Computed values

When BiSCl (Pnma) is measured, the band gap is 1.9 eV (powder). HSE06 predicts that demicheleite-(Cl) (bismuth sulfide chloride) (space group Pnma, No. 62) has a theoretical min. direct gap of 2.60 eV.
r2SCAN gives BaCaSiO4 (space group P3m1) an electronic part of the relative permittivity (ε_el) of 3.22, a lowest zone-centre optical mode frequency of -177 cm⁻¹ and a maximum phonon frequency ω_max at Γ (with NAC) of 1074 cm⁻¹.
PBE gives Sr₄S₃O (space group Pm3̄m, No. 221) a cell volume per atom of 25.8 Å^3/atom.
PBEsol gives Ge₂Si (space group I4₁/amd, No. 141) (biaxially strained by +1% in the (001) plane) (remark: without LO-TO splitting) a highest phonon wavenumber at q = 0 (without LO–TO splitting) of 394 cm⁻¹.
PBEsol+DMFT at 600 K with a fixed double counting predicts that the Th-Co-Cu compound ThCoCu₄ (space group Cmmm, No. 65) (double counting: fixed, kelvin: 600) has a share of the density of states projected onto magnetic ions at the poorer gap edge in dynamical mean-field theory (0 if there is no gap or a wide band sets it) of 0.0 %.
PBE gives the Sc-Cu-Ga compound ScCuGa (space group Pnma, No. 62) a theoretical energy gap of 0.00 eV.
r2SCAN gives the strontium magnesium arsenide SrMg₂As₂ (space group P3̄m1, No. 164) ((0001) biaxial strain ε_∥ = -3%, ordered-cell indexing) a theoretical largest spacing between adjacent energy levels near the Fermi level of 1.708 eV and a theoretical E_gap (HOMO-LUMO) of 1.708 eV.
In experiments on CsHg2Br5 (P21/m), the volume is 35.19 Å³/atom (diffraction). r2SCAN+rVV10 predicts that the cesium mercury bromide CsHg₂Br₅ (space group P2₁/m, No. 11) has a cell volume per atom of 33.7 Å^3/atom.
r2SCAN gives a sheet of lead(II) selenide (uniaxial strain ε_yy = -1%, y in-plane and ⊥ shortest lattice vector) an electron affinity χ of 3.01 eV.
GFN1-xTB (tight binding) predicts that AlB₃N₄ (space group P4̄m2, No. 115) (biaxially strained by -0.75% in the (100) plane) has a cell volume per atom of 7.1 Å^3/atom.
GW (G0W0@PBE) predicts that cubic antiperovskite Na₃OCl (biaxially strained by +1.5% in the (001) plane) has a theoretical energy gap of 4.01 eV.
r2SCAN+D3(BJ) gives Cd substituting for In (next to 1 In and 3 Se) in In2TeSe (space group P63mc) (1 in 16) a unit cell dimension a of 4.191 Å, a lattice constant c of 17.19 Å, a mean distance between the dopant and its 4 nearest neighbours of 2.705 Å and a relative change in volume per atom of -1.116 %.
In the lab, OsSi (P213) shows a volume of 13.22 Å³/atom (diffraction). PET-MAD-S 1.6 (machine-learned potential) gives osmium monosilicide (space group Pm3̄m, No. 221) a cell volume per atom of 12.6 Å^3/atom.
r2SCAN gives Cr2TaNbO8 (space group Imm2) a largest local moment of 2.39 Bohr magnetons, a saturation magnetisation μ_0M_s of 0.00 T and a min(E_non-FM) − E_FM of -3 meV per magnetic atom.
r2SCAN+rVV10, averaged at 300 K gives CaGeTe₂ (space group Fd3̄m, No. 227) a mean hole effective mass m_h* of 0.82 mₑ.
r2SCAN+D4 predicts that As₂TeSe₂ (space group P1, No. 1) has a magnetization M of 0.00 Bohr magnetons per atom.